Crystal & Symmetry & Case & Theory & Remark & Calculated band gap [eV] & measured \\
\hline
Ce$_{2}$CaO$_{4}$ & Fd$\bar{3}$m, No. 227 & - & hybrid DFT (HSE06) & - & 2.21 & - \\
Hg2Cd3S4Se & R3m & +3% biaxial strain in the (0001) plane, other dimensions held & r²SCAN+D3(BJ) & - & 0.21 & - \\
HgCd$_{3}$S$_{4}$ & Amm2, No. 38 & +0.75% equibiaxial strain in (010) & hybrid DFT (HSE06) & - & 1.73 & - \\
Mg4TeSe3 & Pm-3m & - & HISS & - & 2.44 & - \\
Pd2O3 & C2/m & - & hybrid DFT (HSE06) & - & 0.53 & - \\
TiRhS$_{3}$ & R$\bar{3}$, No. 148 & - & r²SCAN+rVV10 & - & 0.00 & - \\
BaRe$_{2}$O$_{8}$·H$_{2}$O & P$\bar{1}$, No. 2 & - & DFT (r2SCAN) & - & 4.53 & - \\
MoPt2 & Immm & +2% biaxial strain in the (010) plane & optB88-vdW & - & 0.00 & - \\
UMgK$_{2}$Te$_{4}$ & P2/m, No. 10 & - & hybrid DFT (HSE06) & - & 1.63 & - \\
InTlSc$_{2}$Se$_{4}$ & P2/m, No. 10 & - & hybrid DFT (HSE06) & - & 0.74 & - \\
W3CAs & Cmcm & - & DFT (r2SCAN) & - & 0.00 & - \\
ZnCu$_{2}$Mg & Fm$\bar{3}$m, No. 225 & - & DFT (PBEsol) & - & 0.00 & - \\
BiZnF5 & C2/c & - & hybrid DFT (HSE06) & - & 5.64 & - \\
olivine-type GaYCaO$_{4}$ & - & - & hybrid DFT (HSE06) & - & 5.38 & - \\
Zn$_{4}$SrBa & Imm2, No. 44 & - & DFT (PBEsol) & - & 0.00 & - \\
Sn$_{5}$Rh$_{3}$La$_{2}$ & Cmc2$_{1}$, No. 36 & - & DFT (r2SCAN) & - & 0.00 & - \\
Hg$_{2}$CdMgSe$_{4}$ & I$\bar{4}$2m, No. 121 & +2% equibiaxial strain in (110) & DFT (PBEsol) & doubtful: the gap is so narrow that the bands may be crossed or inverted & 0.03 & - \\
Mg2RuGa & P63/mmc & - & HSE12s & - & 0.00 & - \\
KNi3(PO4)(P2O7) & P21/c & - & r²SCAN+U & - & 4.14 & - \\
bcc vanadium & - & -0.75% uniaxial deformation along [111] & DFT (r2SCAN) & - & 0.00 & unstrained V (Im-3m): band gap 0 eV (a metal, no gap) \\
CoZr$_{2}$Ge$_{2}$(010) surface & C2/m, No. 12 & slab thickness = 5.9 Å & hybrid DFT (HSE06) & - & 0.00 & - \\
YPb2 & Cmcm & -0.75% biaxial strain in the (100) plane & hybrid DFT (HSE06) & - & 0.00 & - \\
ZrMnCu$_{2}$S$_{4}$ & Fmm2, No. 42 & - & DD-PBE0 & - & 1.71 & - \\
RbCrSe2 & R3m & (11-20) surface, 7.6 Å film & hybrid DFT (HSE06) & - & 1.14 & - \\
CsAmTe2 & R-3m & - & hybrid DFT (HSE06) & - & 0.38 & - \\
CaCu5Ga7 & Imm2 & - & hybrid DFT (HSE06) & - & 0.00 & - \\
chrome carbide (Cr$_{3}$C$_{2}$) & P4/mbm, No. 127 & +0.5% equibiaxial strain in (110) & rSCAN & - & 0.00 & unstrained Cr3C2 (Pnma): band gap 0 eV (metallic, no gap) \\
sodium hydroxide (NaOH) & P4/nmm, No. 129 & - & hybrid DFT (HSE06) & - & 5.33 & - \\
Cu$_{3}$Sr$_{2}$O$_{4}$I$_{2}$ & I4/mmm, No. 139 & - & DFT (r2SCAN) & - & 0.06 & - \\
GaAl2As3 & Cc & - & r²SCAN+rVV10 & - & 1.72 & - \\
indium(III) iodide (InI$_{3}$) & Fddd, No. 70 & - & hybrid DFT (HSE06) & - & 2.43 & InI3 (P21/c): optical gap 2.71 eV (from a Tauc plot for indirect transitions, at an unstated temperature, by diffuse reflectance, on a powder) \\
PtY$_{2}$Ge & Amm2, No. 38 & - & hybrid DFT (HSE06) & - & 0.00 & - \\